formula; symmetry; system; experiment; theory; remark; cell volume per atom [Å^3/atom]
Hf₃Se₂; I4/mmm, No. 139; -; -; r²SCAN+D4; -; 21.5
MgLaCu; C2/m, No. 12; under 2 GPa; -; PET-OMAD-S (machine-learned potential); -; 22.6
LiBa2AgP2; P-6m2; -; -; LDA; -; 24.3
Cs₂Rb₃TlF₆; C2/m, No. 12; -; -; r2SCAN; -; 23.8
Bi₇AlGeSi₇O₂₈; P1, No. 1; -; -; B3LYP; -; 13.8
β-CuCNS; R3m; -2% biaxial strain in the (10-10) plane; unstrained CuCNS (Pbca): volume = 16.53 Å³/atom (diffraction); r2SCAN; -; 16.7
Ti₂PS; R3m, No. 160; -; -; r2SCAN; -; 15.4
Ga13Al14Ge2As27; R3; -; -; HSEsol; -; 22.4
Pd₃S₈; R3̄, No. 148; -; -; r²SCAN+rVV10; -; 18.0
(BiₓAu₁₋ₓ)₂Se₃ (x = 0.861); R3̄m, No. 166; randomly substituted solid solution; -; r²SCAN+rVV10; -; 28.6
SrLaInS₄; Pnma, No. 62; -; -; r²SCAN+rVV10; -; 24.1
PbGe5SiC; Pmm2; -; -; HSE06; -; 21.0
Cs₂Bi₂US₆; C2/m, No. 12; -; -; r²SCAN+rVV10; -; 32.1
Y₂PdPt₄Ga₃; P4̄m2, No. 115; -; -; r2SCAN; -; 18.3
CrAl3; I4/mmm; -; -; LDA; not the ground state; 13.8
C₁₀H₁₄Cl₆S₂Sb₂; P2₁/c, No. 14; -; -; r²SCAN+rVV10; -; 14.0